First-principles data

We ran HSE06 on KInTe2 (I4/mcm) and found that its calculated bandgap is 1.81 eV.
We ran LDA on Cu2CdSiS4 (#121) and found that its calculated bandgap is 0.86 eV. When Cu2CdSiS4 (orthorhombic, Pmn21) is measured, the band gap is 2.45 eV.
When Pa2SBr2 (#166) is calculated with HSE06, the calculated bandgap is 0.00 eV.
We ran r2SCAN on intermetallic Y2AgAu (#225) and found that its calculated bandgap is 0.00 eV.
When ZnFeSi4O10 (#130) is calculated with HSE06, the calculated bandgap is 4.25 eV.
When intermetallic MoNi3 (#166) is calculated with HSE06 (remark: doubtful: the cell isn't fully relaxed), the calculated bandgap is 0.00 eV.
We ran HISS on the (110) surface of tantalum platinum silicide TaPt2Si3 (#26) (t_film = 10.0 Å) and found that its calculated bandgap is 0.00 eV.
When C5FeO5 (C2/c) (at 2 GPa) is calculated with DD-r2SCANH, the calculated bandgap is 6.42 eV.
When the thorium ruthenium carbide Th11Ru12C18 (#217) is calculated with r2SCAN, the calculated bandgap is 0.00 eV.
We ran HSE06 on the lanthanum gold antimonide La3Au3Sb4 (#220) and found that its calculated bandgap is 0.91 eV. As measured, La3Au3Sb4 (I-43d) has a band gap of 0.15 eV (polycrystal, optical reflectivity).
When Sc3AsSeS (#44) (biaxially strained by -1.5% in the (001) plane, cell otherwise fixed) is calculated with HSE12s, the calculated bandgap is 0.00 eV.
When intermetallic NbAu (#123) is calculated with mBEEF, the calculated bandgap is 0.00 eV.